Computed values

Al4 Mo2 Zr1 (space group I4/mmm) by r²SCAN → atomic volume 16.4 Å³/atom
LiCa2AgI6 (space group R3) by AM05 → atomic volume 35.5 Å³/atom
Au1 Cu3 (space group P6₃/mmc) by HSE → atomic volume 13.4 Å³/atom; vs lab value: Au1 Cu3 (Pm-3m): volume = 13.08 Å³/atom (diffraction)
Ta2Ru5P (space group Pbam) by r²SCAN → atomic volume 14.2 Å³/atom